Formula & Symmetry & System & Functional & Remark & Result & observed \\
\hline
Mg2NiAs2 & P6_3/mmc & - & r2SCAN meta-GGA & - & imaginary part of the interband dielectric function at 0.5 eV 25; imaginary part of the interband dielectric function at 0.75 eV 34; imaginary part of the interband dielectric function at 1 eV 39; imaginary part of the interband dielectric function at 1.25 eV 37; imaginary part of the interband dielectric function at 1.5 eV 24; imaginary part of the interband dielectric function at 2 eV 8.7 & - \\
CaCu5-type lanthanum pentanickel & - & - & revTPSS & - & volume 13.7 Å3/atom & volume = 14.42 Å³/atom (diffraction) \\
Ni2PdO4 & Cmmm & - & HSE06 hybrid DFT & - & calculated minimum direct band gap 3.32 eV & - \\
BaCr(PO4)2 & P-3 & - & r2SCAN+U & - & average Ba Bader charge 1.71 e; average Cr Bader charge 2.20 e; average P Bader charge 3.88 e; average O Bader charge -1.46 e & - \\
La4AlGe & F-43m & - & r2SCAN meta-GGA & - & La 5d partial density of states at the Fermi level per eV per La atom 0.99; La 4f partial density of states at the Fermi level per eV per La atom 0.092; Al 3p partial density of states at the Fermi level per eV per Al atom 0.42; Ge 4s partial density of states at the Fermi level per eV per Ge atom 0.016; Ge 4p partial density of states at the Fermi level per eV per Ge atom 0.22 & - \\
SnGeSe3 & P2_1/c & neutral Ge_Sn defect, 40-atom cell, chemical potentials of the pure elements & rVV10 & - & formation energy 0.53 eV & - \\
YWN3 & P2_1/m & Mn_W defect & r2SCAN with HSE06 band edges & further charges may be stable & (1+/0) thermodynamic transition level above the valence band edge 0.48 eV; (1+/0) thermodynamic transition level below the conduction band edge 1.91 eV; (0/1-) thermodynamic transition level above the valence band edge 1.10 eV; (0/1-) thermodynamic transition level below the conduction band edge 1.28 eV; (1-/2-) thermodynamic transition level above the valence band edge 1.63 eV; (1-/2-) thermodynamic transition level below the conduction band edge 0.76 eV & - \\
Pd14AuIn & Amm2 & - & r2SCAN meta-GGA & - & volume magnetization μ0M 0.17 T; spin polarization at the Fermi level -65 % & - \\
Rh3ZnIn2 & P4/mmm & - & r2SCAN meta-GGA & - & size of the In NMR quadrupolar coupling CQ 5.58 MHz; highest ν_NQR(In) 0.930 MHz & - \\
Ca2Cu3P4 & Ibam & - & r2SCAN meta-GGA & metallic, and in good metals electrons carry most of the heat & ratio of bulk modulus to shear modulus 1.53; speed of sound (longitudinal) 6.08 km/s; transverse sound velocity 3.59 km/s; Debye velocity 3.98 km/s; T_Debye 464 K; minimum lattice contribution to the thermal conductivity 1.1 W/(m K) & - \\
Li2La3Pb4 & C2/m & - & r2SCAN meta-GGA & - & E_form -0.70 eV per atom & - \\
Li6Bi2O7 & P2_1/c & - & r2SCAN meta-GGA & - & number of electrons in occupied 6s states per Bi atom 1.4; mean energy of the filled bismuth 6s states measured from the Fermi level -9.34 eV; number of electrons in occupied 6p states per Bi atom 1.3; mean energy of the filled bismuth 6p states measured from the Fermi level -5.41 eV; number of electrons in occupied 2p states per O atom 5.2; mean energy of the filled oxygen 2p states measured from the Fermi level -3.58 eV & - \\
Rb2KCdF6 & P2_1/c & - & r2SCAN meta-GGA & - & Cd 4d partial density of states at the Fermi level per eV per Cd atom 1.61; F 2p partial density of states at the Fermi level per eV per F atom 1.15 & - \\
Cs3CaGe2Br9 & P-3m1 & - & r2SCAN+rVV10 & - & E_form -1.55 eV per atom & - \\
β-SiB3(100) on a tetragonal iron trigallide (001) substrate & - & - & r2SCAN+rVV10 & - & interfacial work of separation 3.22 J/m2; minimum interfacial distance 2.04 angstrom; interface dipole potential step ΔV 0.92 eV & - \\
Ca2HfSe4 & I4/mmm & - & SevenNet-l3i5 (machine-learned potential) & - & lowest zone-center optical phonon frequency (negative if imaginary) -76.45 cm⁻¹ & - \\